Crystal, Symmetry, System, lab value, Method, Volume [Å³/atom]
C17H16N2S, "P-1, No. 2", -, -, r2SCAN+rVV10, 9.7
La2Ge2Se, "R-3m, No. 166", -, -, GAM, 27.1
Ga4BP5, R3m, -, -, LDA, 18.2
CH7N7O4, Pc, +2.4% biaxial strain in the (001) plane, "unstrained CH7N7O4 (Pc): volume 9.59 Å³/atom (293 K, diffraction)", PET-OMAD-S+D3(BJ) (machine-learned potential), 9.1